Calculated properties

Mn₃RhAs (space group P4̄m2, no. 115)
functional: DFT (LDA)
remark: doubtful: it relaxed to a cell whose proportions differ from the given one's by over 8%
average volume per atom: 15.1 Å³ per atom

Pt₂Sn (space group P6₃/mmc, no. 194)
functional: DFT (PBEsol)
average volume per atom: 16.8 Å³ per atom

MgCuZn₂ (space group Cmmm, no. 65)
functional: BEEF-vdW
average volume per atom: 15.6 Å³ per atom

Tl₄CdI₆ (space group P4/mnc, no. 128)
functional: BEEF-vdW
average volume per atom: 43.0 Å³ per atom
measured: volume 37.20 Å³/atom (293 K, diffraction)

Fr₂Zn₃S₄ (space group Ibam, no. 72)
functional: r²SCAN+rVV10
average volume per atom: 25.9 Å³ per atom

RuO₂ (space group P4₂/mnm, no. 136), (110)-plane biaxial strain: +1%
functional: DFT (PBEsol)
average volume per atom: 10.4 Å³ per atom
measured: unstrained RuO2 (P42/mnm): volume 10.45 Å³/atom (diffraction)

C15 GdPt₂
functional: DFT (r2SCAN)
average volume per atom: 18.9 Å³ per atom
measured: volume 18.54 Å³/atom (diffraction)

Cs₂PbF₈ (space group C2/m, no. 12)
functional: DFT (r2SCAN)
average volume per atom: 28.5 Å³ per atom

HfZrRu₂Bi₂ (space group P4̄m2, no. 115)
functional: PET-OMAD-S (machine-learned potential)
average volume per atom: 21.5 Å³ per atom

monoclinic Cu₂SiS₃ (space group Cc, no. 9), (001)-plane biaxial strain: +1.5%
functional: DFT (PBEsol)
average volume per atom: 17.4 Å³ per atom

Ti₅Nb (space group P6/mmm, no. 191)
functional: DFT (PBEsol)
average volume per atom: 16.7 Å³ per atom

Ni₂CuAl₂ (space group P3m1, no. 156)
functional: DFT (r2SCAN)
average volume per atom: 13.0 Å³ per atom

Fe₂Al₃ (space group Cm, no. 8), spin polarization neglected
functional: DFT (r2SCAN)
average volume per atom: 12.1 Å³ per atom

laitakarite (Bi4Se3) (space group R-3m), +1.2% uniaxial strain along [0001]
functional: HSE06+D3(BJ)
average volume per atom: 28.9 Å³ per atom
measured: unstrained Bi4Se3 (R-3m): volume 30.08 Å³/atom (diffraction)

C₄H₉NO₄Se (space group Pc, no. 7), (001)-plane biaxial strain: +0.8%
functional: r²SCAN+D3(BJ)
average volume per atom: 9.7 Å³ per atom

Y₃Cu₄As₄O₂ (space group I4/mmm, no. 139)
functional: DFT (r2SCAN)
average volume per atom: 16.6 Å³ per atom

W₄B₃C₃ (space group C2/m, no. 12), superlattice with 2/2 periodicity
functional: hybrid DFT (HSE06)
average volume per atom: 9.8 Å³ per atom

GaAlSb2 (space group R3m), +2.4% biaxial strain in the (0001) plane
functional: DFT (r2SCAN)
average volume per atom: 30.3 Å³ per atom

In₂TeS₅ (space group P1̄, no. 2)
functional: r²SCAN+rVV10
average volume per atom: 23.8 Å³ per atom

baddeleyite-type HfO₂
functional: DFT (r2SCAN)
average volume per atom: 11.5 Å³ per atom
measured: volume 11.53 Å³/atom (diffraction)

LaCeSi (space group I4/mmm, no. 139)
functional: DFT (r2SCAN)
average volume per atom: 27.6 Å³ per atom

SrZnOTe (space group P6₃mc, no. 186), (101̄0)-plane biaxial strain: -0.75%
functional: DFT (r2SCAN)
average volume per atom: 23.2 Å³ per atom

C₃H₃IN₂O₃ (space group P2₁/m, no. 11)
functional: SCAN+rVV10
average volume per atom: 12.3 Å³ per atom

V₄PtGa (space group Cmc2₁, no. 36)
functional: DFT (r2SCAN)
average volume per atom: 13.7 Å³ per atom